First-principles data

Task: estimate the HSE06 result for PbI4 in I-42m.
Answer: theoretical bandgap 0.76 eV

Q: What does PET-MAD-S 1.6 (machine-learned potential) give for TaSiC2 in P3m1?
A: The lowest optical phonon frequency at Γ (imaginary shown as negative) is 181.0 1/cm.

Experimentally, LiAlO2 (P41212) has a thermal conductivity of 13.5 W/(m K) (300 K, experimental value quoted from Ortiz et al.).
Task: estimate the PBEsol result for α-LiAlO2 in R-3m.
Answer: lowest optical phonon frequency at Γ (imaginary shown as negative) 256.6 1/cm, average κL at 300 K 24.19 W/(m·K), κL perpendicular to c at 300 K 31.24 W/(m·K), κL,c(300 K) 10.09 W/(m·K) and directionally averaged lattice thermal conductivity at 300 K without isotope scattering 25.20 W/(m·K)

Task: estimate the r2SCAN result for Pd2ZrGa in Fm-3m.
Answer: E_form -0.74 eV atom⁻¹

Task: estimate the PBE+D3(BJ) result for VPtTe4 in P2/m (ε_biax = -3% in the (100) plane).
Answer: volume 24.0 Å3/atom

Task: estimate the PBE result for NaMn2F7 in C2/c.
Answer: net magnetization 0.80 Bohr magnetons per atom

Q: What does PBE give for GdZnGa in P-6m2?
A: The theoretical density is 7.76 g cm⁻³, the energy above the lowest-energy combination of other phases is 25 meV atom⁻¹, the energy of cohesion is 3.03 eV atom⁻¹ and the D(EF) is 0.56 per eV per atom.

Task: estimate the r2SCAN result for Lu2CuRuO6 in P2_1/c.
Answer: theoretical direct band gap 0.53 eV

In the lab, unstrained ZnO (zincite, P63mc) shows a bulk modulus of 139.4 GPa (polycrystal, 298 K, adiabatic, 99% dense, ultrasonic interferometry).
Q: What does PBEsol give for ZnO in F-43m (ε_[001] = -1%, uniaxial)?
A: The bulk modulus K is 148 GPa.

Q: What does r²SCAN+rVV10 give for ZnAl3Sb4 in P-43m?
A: The E_form is -0.13 eV atom⁻¹.

Task: estimate the PBEsol result for β-tin Si in I4_1/amd.
Answer: electron-phonon resistivity at 300 K 5.8 uOhm cm

Experimentally, PbSeO3 (P21/m) has a band gap of 3.17 eV.
Q: What does HSE06 give for PbSeO3 in P41?
A: The theoretical bandgap is 4.31 eV.